Calculated properties

[r²SCAN+rVV10] NaLiFe2Se4 in I-4: volume = 24.4 Å³ per atom
[HSE06@PBE] In3GaSe4 in P3m1, No. 156: calculated widest gap near the Fermi level = 0.992 eV, calculated gap between filled and empty levels = 0.992 eV
[r2SCAN] Li2Cd3SiAs4 in P-42m, No. 111: volume = 22.3 Å³ per atom
[EAM (force field)] (11-20) CoNiAl surface in P3m1, No. 156, 6.5 Å thick film: surface energy = 2.68 J/m²
[r²SCAN+rVV10] Ba3Mn9Sb2As6 in Imm2: largest atomic moment = 4.23 μB, magnetisation = 0.12 T, lead of parallel spins over the best other order = -397 meV per magnetic atom
[PBE] (001) beta-iron monoboride surface, 4.0 Å thick film (remark: doubtful: it includes the strain energy of another functional's geometry): surface energy = 2.68 J/m²
[PBEsol] sodium acid fluoride (NaHF2) in R-3m, No. 166, at 2 GPa: lattice constant a = 3.371 Å, lattice constant c = 13.74 Å, density = 2.283 g/cm³, mean distance to the nearest neighbour = 1.420 Å, shortest distance from Na to its first shell of neighbours = 2.261 Å, longest distance from Na to its first shell of neighbours = 2.261 Å [expt.: NaHF2 (R-3m) at ambient pressure: a = 3.468, c = 13.76 Å (298 K, X-ray powder diffraction with a tungsten internal standard), density 2.14 g/cm³]
[r²SCAN+rVV10] Sr3CaO4 in Cmmm, No. 65: density = 4.71 g/cm³, energy above competing phases = 27 meV/atom, cohesive energy = 5.51 eV/atom
[PBEsol] cubic disilver oxide in Pn-3m, No. 224, at 12 GPa: elastic constant C11 = 138.2 GPa, elastic constant C12 = 150.2 GPa, elastic constant C44 = -16.20 GPa
[r2SCAN] dibarium nitride (Ba2N) in R-3m, No. 166, +1.2% (0001) biaxial strain: strain normal to the (0001) plane = -0.301 %
[VASP (PBEsol with hybrid band edges)] Si, doped with 10^16.9 cm⁻³ Zn and 10^16 cm⁻³ P, grown at 1100 °C with 10^−2 bar of hydrogen, annealed at 675 °C (remark: in holes, at the solubility limit): log10 of the doping limit per cm³ = 16.45
[PET-OMAD-S (machine-learned potential)] tetragonal TlInTe2 in I4/mcm, +4.5% shear strain between [100] and [001]: energy relative to the unstrained cell = 2.601 meV/atom, shear stress = 0.581 GPa
[PBEsol] In4P3As in R3m: bulk modulus = 64 GPa
[PBEsol] La2ScAlO6 in R-3, No. 148, cadmium-on-scandium substitution (CdSc), substitution level 1/4: calculated widest gap near the Fermi level = 4.241 eV, calculated gap between filled and empty levels = 0.000 eV
[r²SCAN+rVV10] rubidium germanium triiodide (RbGeI3) in Pnma, No. 62: density = 4.71 g/cm³, energy above competing phases = -16 meV/atom, cohesive energy = 2.74 eV/atom
[PBE] c-elemental silicon, at 2 GPa: Poisson's ratio (Hill average) = 0.232, longitudinal speed of sound in a polycrystal = 8.838 km/s, transverse speed of sound in a polycrystal = 5.218 km/s, elastic Debye temperature = 634.1 K [expt.: Si (Fd-3m) at ambient pressure: longitudinal speed of sound 8.43 km/s (approximate), transverse speed of sound 5.4 km/s, Debye temperature 625 K (approximate value); Si (cubic, Fd-3m) at ambient pressure: Poisson's ratio 0.28]
[LDA] BAlN2 in P-4m2, No. 115: mean electron effective mass = 0.42 electron masses
[PET-OMAD-S (machine-learned potential)] TcSi in P213: bulk modulus = 229 GPa
[r2SCAN] Co3Zn2 in P41212, No. 92: density = 8.52 g/cm³, cohesive energy = 3.42 eV/atom, states at Fermi level = 0.44 per eV per atom
[r²SCAN+rVV10] LuB2C2 in P4/mbm, No. 127: net magnetic moment = 0.00 μB per atom
[r2SCAN] Rb2Si3O7 in R-3m: volume = 12.2 Å³ per atom
[PBE] BaNiS2 in P4/nmm, No. 129: formation energy = -1.23 eV per atom
[PBE+D3(BJ)] ZrTiS2Se2 in P-3m1, No. 164: lattice constant a = 3.561 Å, lattice constant c = 11.60 Å
[HSE06+D3] CsSbO2 in P21/m, No. 11: formation energy = -1.50 eV per atom